Calculated properties

r2SCAN+SOC predicts that KCeAgS3 (space group Cmcm) has a spin splitting of the valence band of 0.00 meV, a spin-splitting parameter α of the valence band of 0.00 eV Å, a SOC-induced conduction-band spin splitting of 0.00 meV and a SOC-induced spin-splitting parameter α (conduction band) of 0.00 eV Å.
r²SCAN predicts that Ba2Mg5In3 (space group P-4m2) has a Drude plasma frequency of 4.06 eV, a root mean square (RMS) electron velocity on the Fermi surface of 5.96 ×10⁵ m/s, a ρ_0λ product of 18.9 ×10⁻¹⁶ Ω m², a lowest free-carrier plasma energy of 2.97 eV, a maximum plasma energy ħω_p of 4.50 eV and a best-axis ρλ of 15.4 ×10⁻¹⁶ Ω m².
r²SCAN predicts that Ba2AlNbO6 (barium aluminum niobate) (space group Fm-3m) (remark: without LO-TO splitting) has a highest optical phonon frequency at Γ of 761 cm^-1.
r2SCANh predicts that Bi6MoO12 (space group P21) has an atomic volume of 16.4 Å3/atom.
r²SCAN gives SrTiPd2 (space group P4/mmm) a Ti–Pd nearest-neighbor distance of 2.70 Å and a shortest Sr–Sr bond length of 3.29 Å.
r²SCAN predicts that Nd3Si2S8Br (space group C2/c) has an effective electron mass at 3° to the c direction of 1.4 m₀, an electron effective mass along b of 1.7 m₀ and an electron eff. mass (3° off the (100) normal) of 1.9 m₀.
r2SCAN+rVV10 predicts that Cmcm TiSi2(001) on P63/mmc Ta2GaC(0001) has an ideal work of separation of 4.60 J/m², a shortest interatomic distance across the interface of 2.57 Å and a contact potential difference Φ(TiSi2) − Φ(Ta2GaC) of -0.56 eV.
r²SCAN gives MgPd4PtAs (space group P4/mmm) a bulk modulus B of 161 GPa.
r2SCAN+rVV10 predicts that La2Pd2Se (space group R-3m) has an ε_1 at 633 nm of 3.3 and a dielectric loss factor ε″ at 633 nm wavelength of 11.
r²SCAN gives MgAu8Ge2 (space group C2/m) a reflectivity (450 nm) of 66 %, a reflectivity (550 nm) of 72 %, a reflectivity (633 nm) of 75 % and a reflectivity (650 nm) of 75 %.
r²SCAN predicts that the (101) surface of TiPd6In (space group P4/mmm) (ending in 2 Pd over TiPd and, on the other side, ending in PdIn over 2 Pd) has a mean surface excess energy per unit area of 1.83 J/m² and a directionally averaged mean tensile surface stress f of 1.6 N/m.
r2SCAN+U gives Cr(SO4)F (space group P-1) (at 300 K) a frequency at 50% cumulative lattice thermal conductivity for 100 nm grains of 103 cm^-1 and a frequency at 90% cumulative lattice thermal conductivity for 100 nm grains of 371 cm^-1.
r²SCAN predicts that MgPd4Ga2 (space group Cc) has a N(E_F) of 0.29 per eV per atom.
DD-RSH-CAM gives the point defect Cr_Li in NaCl-type lithium hydride a (+2/0) CTL above the VBM of 3.02 eV and a (+2/0) CTL below the CBM of 2.07 eV.
r2SCAN+U predicts that ZnNiAl4O8 (space group R3m) has a vibrational Helmholtz free energy at 50 K of 83 meV/atom, a vibrational Helmholtz free energy at 100 K of 83 meV/atom, a vibrational Helmholtz free energy at 200 K of 78 meV/atom, a vibrational Helmholtz free energy at 298 K of 68 meV/atom, a vibrational Helmholtz free energy at 600 K of 3 meV/atom and a vibrational Helmholtz free energy at 1000 K of -136 meV/atom.
r²SCAN gives ζ-dimanganese nitride (at 300 K) (remark: These force constants put the top of the spectrum at 523 cm⁻¹, where frozen waves give 577, so the fit is doubtful; metallic, and in good metals electrons carry most of the heat; the lattice part leaves out scattering by electrons, so may be too high) a κ_L,a of 12 W/m·K, a b-axis lattice thermal conductivity of 10 W/m·K and a c-axis lattice thermal conductivity of 12 W/m·K.
HSE12s gives ErCo2Ge2 (space group I4/mmm) a net spin moment of 0.60 μB/atom. Experiment gives it a saturation moment per atom of 1.6 μB (in a saturating field, in the basal plane, 1.85 K, SQUID magnetisation isotherm).
r²SCAN gives Pb8Cd(BO3)6 (space group R-3) (remark: without LO-TO splitting) a highest optical phonon frequency at Γ of 1264 cm^-1.
r2SCAN+U gives MgCrF6 (space group R-3) a Cr–F nearest-neighbor distance of 1.83 Å and a Mg–F nearest-neighbor distance of 1.98 Å.
r²SCAN predicts that ZnAl2GeN4 (space group I-42m) has a shear modulus G of 117 GPa and an E of 294 GPa.
r2SCAN+U gives the (103) surface of BaVSi2O7 (space group I4/m) (ending in O over O, O and BaSiO, from the bulk band edges) a VBM depth below vacuum of 6.37 eV.
LDA predicts that a (010) slab of Ca2VO4 (about 14 Å thick (on the ordered crystal's own axes)) has a VBM depth below vacuum of 2.60 eV.
r²SCAN predicts that Nb3Be2 (space group P4/mbm) (remark: metallic, and in good metals electrons carry most of the heat) has a B/G of 2.18, a longitudinal sound velocity v_L of 6.29 km s⁻¹, a transverse acoustic velocity of 3.36 km s⁻¹, a Debye sound velocity v_D of 3.75 km s⁻¹, a T_Debye of 461 K and a minimum lattice thermal conductivity of 1.2 W/m·K.
r2SCAN+U predicts that TlCrP2O7 (space group P21/c) has a one-dimensional rms displacement of Tl atoms at 298 K of 0.132 Å, a one-dimensional rms displacement of Cr atoms at 298 K of 0.064 Å, a one-dimensional rms displacement of P atoms at 298 K of 0.068 Å and a one-dimensional rms displacement of O atoms at 298 K of 0.098 Å.
HSE06 gives Cd2Zn3InGa4As5S5 (space group Pm) (remark: or more) a HSE06 hole effective mass along the heaviest direction of 50 m₀.
GGA-PBEsol predicts that AlBAs2 (space group P-4m2) (+1.5% biaxial strain in the (001) plane) has a frequency of the lowest Γ-point optical mode (negative values denote imaginary frequencies) of 73.53 cm^-1.
r2SCAN+rVV10 gives Sn4AsSe7 (space group Cm) a layer exfoliation energy of 26.2 meV Å⁻², an E_exf per atom of 57 meV/atom, a Fermi-level DOS of the isolated layer of 0.23 per eV per atom, an electrostatic potential step across the monolayer of 0.07 eV and a monolayer thickness excluding van der Waals radii of 10.51 Å.
r²SCAN predicts that La2Rh4SbAs3 (space group P-4m2) has a PDOS(E_F) of arsenic 4p orbitals per eV per atom of As of 0.35.
HSE06 predicts that In2Te (space group Cmcm) has an atomic volume of 31.1 Å3/atom.
r²SCAN predicts that TaNbO4 (space group I41/a) has a bulk modulus B of 247 GPa.
r2SCAN+rVV10 predicts that non-crystalline 40.8Ta2O5·59.2PbO (remark: a learned potential made the glass) has a harmonic heat capacity at 500 K of 0.291 kJ/(kg K) and a harmonic heat capacity at 600 K of 0.300 kJ/(kg K).
r2SCAN+U+rVV10 gives MnH10C8O12 (space group P-1) a shear modulus G of 16.6 GPa, an E of 42.5 GPa, a Poisson's ratio ν of 0.28, a density of 2.06 g/cm3, an incompressibility K of 22.5 GPa and a Ranganathan–Ostoja-Starzewski anisotropy index of 5.4.